Calculated properties

Crystal, Space group, Case, Theory, Remark, Result, experiment
Mg2TcO4, C2/c, -, r²SCAN, -, site magnetic moment (max.) 1.65 μ_B; saturation magnetic polarisation Js 0.00 T; magnetic energy difference ΔE = E_other − EFM (lowest-energy other order) -75 meV per magnetic atom, -
"SiMe2(tBu)(N(CC(F)(F)F)CC(F)(F)F), 350 °C", -, -, B3LYP-D3(BJ) energies with OrbMol vibrations in transition-state theory, -, log₁₀(selectivity for oxide) 6.21, -
ZrSe2, Fd-3m, -, r²SCAN, -, E_f -1.57 eV/atom, -
Cd4Se3S, P-43m, -, GGA-PBE, -, "E_mix (ref. CdS and CdSe, both F-43m) 4.329 meV atom⁻¹", -
anti-K2NiF4-type Ba4As2O, -, -, HSE06, -, theoretical minimum direct band gap 1.26 eV, -
Sc3Mn2P3, P4/nmm, -, GGA-PBEsol, -, volume per atom 15.3 Å³ per atom, -
zinc blende ZnS, -, +1.5% axial strain in the [111] direction, GGA-PBEsol, -, volume per atom 19.3 Å³ per atom, unstrained ZnS (F-43m): volume 19.84 Å³/atom (diffraction)
Ni2AlSi, Fm-3m, -, r²SCAN, -, bulk resistivity at room temperature 9.5 micro-ohm cm, -
CuAu-ordered Ga2PAs, P-4m2, -, GW (G₀W₀@PBE), -, theoretical minimum vertical band gap 1.875 eV, "GaP0.5As0.5 (alloy, F-43m): smallest direct gap 2.04 eV (polycrystal, 1e+17 carriers per cm³, 300 K, electroreflectance)"
PbGeO3, Pm-3m, -, r²SCAN, -, me* 0.18 mₑ, -
niningerite (MgS), -, -, GGA-PBEsol, -, ρ 2.692 g/cm³; mean nearest-neighbor separation 2.590 angstrom; length of lattice vector a 5.181 angstrom; average S-site bond length (6 nearest neighbors) 2.590 angstrom, "density 2.68 g/cm³ (cubic, theoretical density), a = 5.19 Å (cF8)"
W2Mo, P-3m1, -, r²SCAN, -, in-plane ρ0 × λ (⊥ c) 7.846 10⁻¹⁶ Ω m²; ρλ product along [001] 7.669 10⁻¹⁶ Ω m², -
NaLiCO3, P1, -, r²SCAN, -, volume per atom 10.7 Å³ per atom, "volume 10.78 Å³/atom (295 K, diffraction)"
CsCl-type YZn, -, -, GGA-PBEsol, -, DOS near EF (about ±0.2 eV) 1.161 states/eV per atom; average electron speed at the Fermi level 2.862 10⁵ m/s; GH 34.41 GPa; Young's modulus (Voigt–Reuss–Hill average) 87.91 GPa; single-crystal elastic constant C11 94.87 GPa; single-crystal elastic constant C12 51.28 GPa, "C11 94 GPa, C12 46.5 GPa (single crystal, single-crystal measurement)"
Rb3ScBr6, P-31c, -, GGA-PBE, -, ρ 2.94 g/cm³; energy relative to the most stable decomposition products -2 meV atom⁻¹; cohesive energy Ec 3.26 eV/atom, -
CuAl, Pm-3m, -, GGA-PBEsol, -, E_f -0.16 eV/atom, CuAl (C2/m): formation enthalpy -0.212 eV/atom (298 K)
BaSO4, P-1, -, r²SCAN, -, ρ 4.52 g/cm³; cohesive energy Ec 5.14 eV/atom, "BaSO4 (Pnma): cohesive energy 2929 kJ/mol (298.15 K, enthalpy of atomisation at 298 K); BaSO4 (barite, Pnma): density 4.5 g/cm³ (pure)"
LaPtSb, P4/nmm, -, GGA-PBE, -, volume per atom 26.1 Å³ per atom, -
Mo2RuCu, P4mm, -, GGA-PBEsol, -, θD^el 340.9 K, -
hexagonal TaSi2, -, -, r²SCAN, -, ρ 9.11 g/cm³; energy relative to the most stable decomposition products -104 meV atom⁻¹; cohesive energy Ec 6.22 eV/atom; total density of states (TDOS) at EF 0.31 per eV per atom, density 9.1 g/cm³ (C40)
TlYTe2, R-3m, "temperature: 600, bands: hse06, doping: 20", r²SCAN's bands fitted to HSE06's (with spin-orbit coupling), -, "Eg used (HSE06+SOC, < 0 for band overlap) 0.88 eV", -
TiCoCu2, P4mm, -, EAM (force field), doubtful: it relaxed to a cell whose proportions differ from the given one's by over 8%, single-crystal elastic constant C11 111.1 GPa; single-crystal elastic constant C12 118.7 GPa; single-crystal elastic constant C13 102.7 GPa; single-crystal elastic constant C33 125.2 GPa; single-crystal elastic constant C44 81.16 GPa, -
CaY2Be3Si3, P-62m, -, r²SCAN, -, E_f -0.59 eV/atom, -
In2GaAlSb4, P-42m, -, GGA-PBEsol, without LO-TO splitting, highest optical phonon frequency at Γ 298 cm⁻¹, -
CoTeO4, I41md, -, HSE06, -, E_f -1.12 eV/atom, -
Ge2TeSe, R3m, -, "r²SCAN with independent particles and G0W0's gap, at long wavelengths", -, independent-particle birefringence Δn in the long-wavelength limit 0.375; static refractive index in the independent-particle approximation 5.19, -
BaCuSeF, P4/nmm, -, r²SCAN, -, r2SCAN-calculated ε_inf 5.45, -
Na2CeSe3, Cmmm, -, HSE06, -, theoretical E_gap 1.50 eV, -
Hf2InN, P63/mmc, -, r²SCAN, -, magnetization M 0.00 Bohr magnetons per atom, -
KCaI3, Pnma, -, G₀W₀@r²SCAN (with r²SCAN's spin-orbit coupling added), -, "theoretical direct QP gap (G₀W₀+SOC) 5.85 eV; theoretical direct QP gap minus fundamental QP gap (G_0W_0, SOC included) 0.00 eV", -
Zn(OH)2·H2O, Fdd2, -, r²SCAN+rVV10, -, E_f -1.20 eV/atom, -
Bi2Te2Se, P-3m1, -, rev-vdW-DF2, -, magnetization M 0.00 Bohr magnetons per atom, -